Simulation summary

HSE run on tetragonal TlSiTe2 (No. 121) finished: theoretical least direct gap = 1.84 eV
HSE run on hexagonal RbBaBi (No. 189) finished: theoretical least direct gap = 0.57 eV
HSE06+D3 run on tetragonal Ag3PS4 (No. 121) finished: theoretical least direct gap = 2.59 eV, density = 4.79 g/cm³, energy above competing phases = 15 meV/atom [measured: Ag3PS4 (Pmn21): band gap 2.43 eV (powder, diffuse reflectance)]
r²SCAN+rVV10 run on SiO(OH)F (P212121) finished: theoretical least direct gap = 6.76 eV
HSE run on monoclinic HgTe (No. 13) finished: theoretical least direct gap = 1.05 eV [measured: HgTe (zincblende, F-43m): band gap 0.0 eV (298 K, zero-gap, direct)]
HSE run on tetragonal Hg3Se2Br2 (No. 115) finished: theoretical least direct gap = 0.82 eV [measured: Hg3Se2Br2 (C2/m): band gap 2.22 eV (direct)]
HSE run on tetragonal CsAlI4 (No. 82) finished: theoretical least direct gap = 4.83 eV
r²SCAN+rVV10 run on RbBe2F5 (R3) finished: theoretical least direct gap = 7.70 eV
r²SCAN+U run on cubic Lu3CrO6 (No. 206) finished: theoretical least direct gap = 2.61 eV
HSE run on tetragonal Ba3Lu2W2O12 (No. 115) finished: theoretical least direct gap = 3.96 eV
HSE run on tetragonal HgIn2S4 (No. 121) finished: theoretical least direct gap = 1.99 eV [measured: HgIn2S4 (Fd-3m): smallest direct gap 1.75 eV (optical reflection)]
r²SCANh run on trigonal CuScS2 (No. 156) finished: theoretical least direct gap = 2.46 eV, density = 3.94 g/cm³ [measured: smallest direct gap 2.3 eV (optical absorption)]
r²SCAN+U run on tetragonal K3CrO4 (No. 121) finished: theoretical least direct gap = 0.84 eV
r²SCAN run on tetragonal FeGa2Se4 (No. 82) finished: theoretical least direct gap = 0.80 eV
HSEsol run on monoclinic NbS4 (No. 12) finished: theoretical least direct gap = 1.73 eV, density = 3.08 g/cm³, energy above competing phases = 24 meV/atom [measured: NbS4 (amorphous): density 3.38 g/cm³ (mechanochemically prepared powder, gas pycnometry)]
HSE run on orthorhombic Na2Ca3AgSb3 (No. 38) finished: theoretical least direct gap = 1.30 eV, density = 4.28 g/cm³, energy above competing phases = -5 meV/atom
r²SCAN+rVV10 run on orthorhombic FrCsTe (No. 62) finished: theoretical least direct gap = 2.11 eV
HSE run on orthorhombic Ba3Pd2O5 (No. 71) finished: theoretical least direct gap = 1.56 eV
HSE run on tetragonal RbCuC2 (No. 131) finished: theoretical least direct gap = 3.09 eV
r²SCAN+rVV10 run on hexagonal BiAl2SbO6 (No. 173) finished: theoretical least direct gap = 3.59 eV
HSE run on Cs2HgPb (Cmcm) finished: theoretical least direct gap = 0.63 eV, density = 5.69 g/cm³
HSE run on half-Heusler LiZnP finished: theoretical least direct gap = 2.58 eV
HSE run on orthorhombic RbK2VO4 (No. 37) finished: theoretical least direct gap = 5.55 eV
HSE run on monoclinic AgBi2AuSe4 (No. 15) finished: theoretical least direct gap = 1.48 eV